Calculated properties

monoclinic Ag<sub>2</sub>La<sub>3</sub>Sn<sub>4</sub> [C2/m] / r²SCAN / formation energy -0.7 eV per atom
rhombohedral Ag<sub>12</sub>Al<sub>5</sub>Ca<sub>2</sub> [R-3m] / r²SCAN / reflectance (450 nm) 66 % / reflectance (550 nm) 73 % / reflectance (633 nm) 77 % / reflectance (650 nm) 78 %
orthorhombic CoRh<sub>2</sub> [Immm] / r²SCAN / magnetic moment 1.3 μB per atom
tetragonal Ag<sub>2</sub>AsAuS<sub>4</sub> [I-4] / r²SCAN / energy above hull 93 meV/atom / cohesive energy 3.04 eV/atom / density 5.67 g/cm³ / formation energy with spin-orbit coupling -0.055 eV/atom
Bi3ScO7 [C2221], electrons / HSE06 + spin-orbit coupling / Seebeck coefficient at 600 K (doping 1e+18 per cm³) -93 μV/K / Seebeck coefficient at 600 K (doping 1e+19 per cm³) -118 μV/K / Seebeck coefficient at 600 K (doping 1e+20 per cm³) -203 μV/K / Seebeck coefficient at 600 K (doping 1e+21 per cm³) -80 μV/K
orthorhombic Ba<sub>3</sub>P<sub>4</sub> [Fdd2] / r²SCAN / volume 30 Å³ per atom; vs expt.: volume 29.74 Å³/atom (diffraction)
monoclinic S<sub>3</sub>TiV [P2<sub>1</sub>/m] / r²SCAN / shear modulus 47.1 GPa / Young's modulus 115 GPa / Poisson ratio 0.22 / density 3.69 g/cm³ / hydrostatic bulk modulus 67.6 GPa / universal anisotropy index 0.46
orthorhombic Au<sub>2</sub>Ca<sub>3</sub>Sn<sub>3</sub> [Cmcm] / r²SCAN / electrons per atom (filled shells, Au 5d) 9.7 / band centre from the Fermi level (filled shells, Au 5d) -4.90 eV / electrons per atom (filled shells, Sn 5s) 1.6 / band centre from the Fermi level (filled shells, Sn 5s) -7.34 eV / electrons per atom (filled shells, Sn 5p) 3.6 / band centre from the Fermi level (filled shells, Sn 5p) -2.33 eV
monoclinic BiPd<sub>2</sub>Sr<sub>2</sub> [C2/c] / r²SCAN+rVV10 / mean Bader basin volume (Sr) 19.6 Å³ / mean Bader basin volume (Pd) 26.9 Å³ / mean Bader basin volume (Bi) 35.1 Å³
In3AlSn4 [Cmmm] / HSE / density of states within about 0.2 eV of the Fermi level 0.399 states/eV per atom
Zn2NBr [Pna21], electrons / HSE06 + spin-orbit coupling / Seebeck coefficient at 600 K (doping 1e+18 per cm³) -400 μV/K / Seebeck coefficient at 600 K (doping 1e+19 per cm³) -210 μV/K / Seebeck coefficient at 600 K (doping 1e+20 per cm³) -69 μV/K
trigonal BaO<sub>2</sub>Se<sub>2</sub>SrZn<sub>2</sub> [P3m1], Li<sub>Sr</sub> defect / DD-RSH-CAM (remark: further charges may be stable) / transition level above valence band (0/-1) 1.46 eV / transition level below conduction band (0/-1) 2.55 eV
NbNS [P21/c] / GGA-PBEsol / volume 14 Å³ per atom
orthorhombic MnPV [Pnma] / r²SCAN / elastic constant (C44) 130 GPa / elastic constant (C55) 113 GPa / elastic constant (C66) 161 GPa
tetragonal Mo<sub>2</sub>Si [I4/mcm], +3.6% shear deformation between [100] and [001] / mBEEF / density of states within about 0.2 eV of the Fermi level 0.738 states/eV per atom / energy relative to the unstrained cell 8.557 meV/atom / shear stress 5.333 GPa
tetragonal IrTaTi<sub>2</sub> [P4<sub>2</sub>/mmc] / r²SCAN / states at Fermi level with spin-orbit coupling 0.69 per eV per atom / cohesive energy with spin-orbit coupling 6.41 eV/atom